Simulation summary

compound, space group, case, theory, result, observed
zirconium silicon sulfide (ZrSiS), "P4/nmm, #129", -, "PET-MAD, Reuss's bound at 300 K, on a structure that the potential relaxed and DFT didn't", bulk modulus 117 GPa, "bulk modulus 141 GPa (tetragonal PbFCl-type, high-pressure synchrotron XRD)"
sodium manganese carbonophosphate (Na3Mn(CO3)(PO4)), "P21/m, #11", -, r²SCAN+U, elastic constant (C46) -0.3 GPa, -
C8H32N4O16P4, "I-4, #82", -, optB86b-vdW, mean electron mass 1.06 m_e, -
diamond-cubic Ge, Fd-3m, As on Ge's site next to Si on Ge's site, HSE06, net spin moment (charge +1) 0 μB, -
Rb4Ac3NpTe8, "R-3m, #166", -, r²SCAN+rVV10, energy above hull 7 meV/atom; cohesive energy 4.16 eV/atom; density 5.64 g/cm³; formation energy with spin-orbit coupling -1.653 eV/atom, -
Zr(PO4)F, C2/c, at 300 K, r2SCAN, lattice thermal conductivity (a) 6.8 W/(m K); lattice thermal conductivity (b) 1.8 W/(m K); lattice thermal conductivity (c) 6.5 W/(m K), -
Zn4MnSe5, "R3m, #160", -, r²SCAN shifted to the HSE06 gap, refractive index at long wavelengths 2.45; electronic permittivity 5.99; refractive index at 589 nm 2.61; birefringence at long wavelengths 0.015; birefringence at 589 nm 0.023; onset of direct absorption at 1 per μm 2.56 eV, -
BaCaAu4In2, "R-3m, #166", -, r2SCAN, mean Bader charge (Ba) 1.35 e; mean Bader charge (Ca) 1.44 e; mean Bader charge (Au) -0.94 e; mean Bader charge (In) 0.49 e, -